r²SCAN run on orthorhombic BaLa₃In₄ (space group Pmma) finished: theoretical bandgap = 0.00 eV
LDA run on rock-salt neptunium monosulfide, ε_biax = +0.8% in the (001) plane finished: theoretical bandgap = 0.00 eV
HSE06 run on La2Ga2BrCl (space group P3m1) finished: theoretical bandgap = 0.06 eV
DD-RSH-CAM run on tetragonal CsKOsO₄ (space group I4̄) finished: theoretical bandgap = 5.55 eV
r²SCAN run on rhombohedral LaY₂MgAu₄ (space group R3̄m) finished: theoretical bandgap = 0.00 eV
PBEsol run on tetragonal VZnGa₂ (space group I4̄m2) finished: theoretical bandgap = 0.00 eV
HSE06 run on Ti4SnTe8 (space group R-3m) finished: theoretical bandgap = 0.00 eV
HSE06 run on tetragonal silver bismuth sulfide (space group I4₁/amd) finished: theoretical bandgap = 0.83 eV; vs experiment: AgBiS2 (alloy, Fm-3m): band gap = 0.98 eV (295 K, UV-Vis-NIR absorption)
HSE06 run on tetragonal LaPdSi (space group I4₁md), +2.25% [110] uniaxial strain, lateral dimensions fixed finished: theoretical bandgap = 0.00 eV
GW (G0W0 from r²SCAN) run on MnTi(BO3)2 (space group R-3) finished: theoretical bandgap = 3.50 eV
r²SCAN run on monoclinic TiPtCu₂Zn (space group P2₁/m) finished: theoretical bandgap = 0.00 eV
HSE06 run on orthorhombic Al₃In₂NAs₄ (space group Imm2) finished: theoretical bandgap = 0.32 eV